Compound & Space group & Method & Result & experiment \\
\hline
BaNaPO$_{4}$ & P3m1 & r2SCAN shifted to the HSE06 gap & n(E ⊥ c) at 589 nm 1.67; refractive index n$_{c}$ at 589 nm 1.69 & - \\
V$_{3}$Fe$_{2}$ZnO$_{11}$ & P$\bar{1}$ & r2SCAN+U shifted to the HSE06 gap & n (λ = 589 nm, E nearly ⊥ bc) 2.24; principal refractive index at 589 nm (17° from b) 2.34; refractive index n for 589 nm light polarised at 14° to the c axis 2.45 & - \\
CsYGeSe3 & P21/m & r2SCAN+rVV10 shifted to the HSE06 gap & refractive index n for 589 nm light polarised at 21° to the c axis 2.52; principal refractive index at 589 nm (44° from a) 2.62; index of refraction for b-polarized light (589 nm) 3.73 & - \\
Sc$_{2}$Ba$_{9}$Si$_{6}$O$_{24}$ & R$\bar{3}$ & r2SCAN shifted to the HSE06 gap & n(E ⊥ c) at 589 nm 1.79; refractive index n$_{c}$ at 589 nm 1.81 & - \\
InTeI & P2$_{1}$/c & r2SCAN+rVV10 shifted to the HSE06 gap & n (λ = 589 nm, E nearly ⊥ bc) 2.73; refractive index n for 589 nm light polarised at 10° to the c axis 2.84; index of refraction for b-polarized light (589 nm) 2.98 & - \\
Pa$_{2}$BaK$_{2}$O$_{7}$ & I4/mmm & r2SCAN shifted to the HSE06 gap+SOC & n(E ⊥ c) at 589 nm 1.86; refractive index n$_{c}$ at 589 nm 1.91 & - \\
AlAsO$_{4}$ & C222$_{1}$ & r2SCAN shifted to the HSE06 gap & refractive index along the a axis at 589 nm 1.55; index of refraction for b-polarized light (589 nm) 1.55; refractive index n$_{c}$ at 589 nm 1.57 & AlAsO4 (P3121): refractive index = 1.591 (at 589 nm, in the basal plane); AlAsO4 (alloy, P42/mnm): refractive index = 1.95 (at 589 nm, along c) \\
La2FeAlO6 & R-3 & r2SCAN+U shifted to the HSE06 gap & n(E ⊥ c) at 589 nm 2.18; refractive index n$_{c}$ at 589 nm 2.14 & - \\
Al$_{4}$Y$_{2}$Ba$_{6}$O$_{15}$ & P2/c & r2SCAN shifted to the HSE06 gap & principal refractive index at 589 nm (26° from a) 1.85; index of refraction for b-polarized light (589 nm) 1.85; refractive index n for 589 nm light polarised at 25° to the c axis 1.87 & - \\
AmCoO$_{3}$ & C2/m & r2SCAN+U shifted to the HSE06 gap & index of refraction for b-polarized light (589 nm) 2.61; refractive index n for 589 nm light polarised at 15° to the c axis 2.71; principal refractive index at 589 nm (28° from a) 3.02 & - \\
Nb$_{3}$Sc$_{11}$O$_{24}$ & P1 & r2SCAN shifted to the HSE06 gap & refractive index n for 589 nm light polarised at 27° to the c axis 2.14; principal refractive index at 589 nm (44° from b) 2.19; principal refractive index at 589 nm (33° from a) 2.19 & - \\
C$_{28}$H$_{14}$Cl$_{2}$N$_{4}$ & P$\bar{1}$ & r2SCAN+rVV10 shifted to the HSE06 gap & principal refractive index at 589 nm (16° from a) 1.29; principal refractive index at 589 nm (40° from b) 2.52; refractive index n for 589 nm light polarised at 16° to the c axis 5.97 & - \\